## NaF (Fm-3m, 8 atoms per cell, 298 K, x-ray diffraction)
Measured results
unit cell volume: 98.61 Å³

## Fe3P (I-4, Z = 8, 295 K, powder X-ray diffraction)
Measured results
unit cell volume: 369.4 Å³

## Ge3Sb2O9 (P63/m, Z = 2, diffraction)
Measured results
unit cell volume: 415.4 Å³

## GdNiAl (P-62m, 9 atoms per cell, polycrystal, powder X-ray diffraction)
Measured results
unit cell volume: 166.7 Å³

## Mg2TiO4 (spinel, Fd-3m, Z = 8, polycrystal, slowly cooled from 1200 C)
Measured results
unit cell volume: 602.3 Å³

## Bi2Pt (α, cubic, Pa-3, 12 atoms per cell, powder, X-ray diffraction)
Measured results
unit cell volume: 298.5 Å³

## YOs2 (MgZn2 type, P63/mmc, 12 atoms per cell)
Measured results
unit cell volume: 214 Å³

## AgAlO2 (R-3m, hexagonal axes, Z = 3, powder XRD)
Measured results
unit cell volume: 132.2 Å³

## C8H8ClNO6 (P-1, 48 atoms per cell, 223 K, diffraction)
Measured results
unit cell volume: 497.8 Å³

## VSbRu (F-43m, 12 atoms per cell, experimental value quoted from Evers et al.)
Measured results
unit cell volume: 223.1 Å³

## FeO (Fm-3m, Z = 4, diffraction)
Measured results
unit cell volume: 81.3 Å³

## Al2O3 (corundum, R-3c, hexagonal axes, 30 atoms per cell, room temperature or extrapolated to static limit)
Measured results
unit cell volume: 254.9 Å³

## NiTe2 (melonite, P-3m1, 3 atoms per cell)
Measured results
unit cell volume: 66.69 Å³

## Sr11Sb10 (I4/mmm, 84 atoms per cell, 130 K, diffraction)
Measured results
unit cell volume: 2802 Å³

## K2Zn3H2S3O12F4 (Cmc21, Z = 4, diffraction)
Measured results
unit cell volume: 1325 Å³

## SnI4O12 (P-1, Z = 1, 296 K, diffraction)
Measured results
unit cell volume: 266.1 Å³

## VPt3 (I4/mmm, 8 atoms per cell)
Measured results
unit cell volume: 115.3 Å³

## Rh (fcc, Fm-3m, 4 atoms per cell, 298 K)
Measured results
unit cell volume: 54.87 Å³

## SiBH3CNCl5 (P21/m, 24 atoms per cell, 100 K, diffraction)
Measured results
unit cell volume: 435.2 Å³

## Cs2CuCl4 (Pnma, 28 atoms per cell, diffraction)
Measured results
unit cell volume: 920.6 Å³

## CePtGe (Pmmn, 24 atoms per cell, X-ray diffraction)
Measured results
unit cell volume: 496.6 Å³

## TaC (B1 (NaCl), Fm-3m, Z = 4, MC_x)
Measured results
unit cell volume: 88.42 Å³

## La2O3 (Ia-3, 80 atoms per cell)
Measured results
unit cell volume: 1489 Å³

## SmNiSi3 (Cmmm, Z = 4, single crystal, single-crystal X-ray diffraction)
Measured results
unit cell volume: 335.9 Å³